Simulation summary

We ran SOGGA on In4P2AsSb (space group P3m1) (remark: without LO-TO splitting) and found that its highest-frequency Γ mode without LO–TO splitting is 314 cm⁻¹.

When BaF$_6$Sn (space group Cmme, orthorhombic) is calculated with PBEsol (remark: without LO-TO splitting), the highest-frequency Γ mode without LO–TO splitting is 530 cm⁻¹.

When Fe$_2$In$_5$Zr (space group I4/mmm, tetragonal) is calculated with PET-OMat-S (machine-learned potential) (remark: without LO-TO splitting), the highest-frequency Γ mode without LO–TO splitting is 191 cm⁻¹.

When AlO$_3$Y (space group R$\bar{3}$, rhombohedral) is calculated with PBEsol (remark: without LO-TO splitting), the highest-frequency Γ mode without LO–TO splitting is 671 cm⁻¹.

We ran r2SCAN+U on CoMoO6Sr2 (space group C2/m) (remark: without LO-TO splitting) and found that its highest-frequency Γ mode without LO–TO splitting is 804 cm⁻¹.

When AsRuSb (space group Pmn2$_1$, orthorhombic) (on the lattice of NiSbAs) is calculated with r²SCAN (remark: without LO-TO splitting), the highest-frequency Γ mode without LO–TO splitting is 299 cm⁻¹.

When rhombohedral InSe (-1% uniaxial strain along [1-100]) is calculated with HSE06+D3 (remark: without LO-TO splitting), the highest-frequency Γ mode without LO–TO splitting is 232 cm⁻¹. As measured, unstrained InSe (gamma (layered), R3m) has a highest zone-centre phonon of 227 cm⁻¹ (Raman).

We ran EAM (force field) on AlMg$_2$Pd$_2$ (space group Immm, orthorhombic) (remark: doubtful: it relaxed to a cell whose proportions differ from the given one's by over 8%; without LO-TO splitting) and found that its highest-frequency Γ mode without LO–TO splitting is 312 cm⁻¹.

We ran PBEsol on rutile O$_2$Sn (space group P4$_2$/mnm, tetragonal) (at 4.5 GPa) (remark: without LO-TO splitting) and found that its highest-frequency Γ mode without LO–TO splitting is 761 cm⁻¹. As measured, O2Sn (rutile, P42/mnm) at ambient pressure has a highest zone-centre phonon of 782 cm⁻¹ (single crystal, B2g).

We ran r2SCAN+rVV10 on CuPtS4 (space group C2/c) (remark: without LO-TO splitting) and found that its highest-frequency Γ mode without LO–TO splitting is 474 cm⁻¹.

We ran r²SCAN on BiCdK$_3$MgO$_6$ (space group C2, monoclinic) (on the lattice of K3MgCoBiO6) (remark: without LO-TO splitting) and found that its highest-frequency Γ mode without LO–TO splitting is 557 cm⁻¹.

We ran HSE12s on rhombohedral Bi (+3% uniaxial strain along [1-100], other dimensions held) (remark: without LO-TO splitting) and found that its highest-frequency Γ mode without LO–TO splitting is 114 cm⁻¹. When unstrained Bi (A7, R-3m) is measured, the highest zone-centre phonon is 2.9 THz, or 96.7 cm⁻¹ (A1g mode, pump-probe coherent phonon).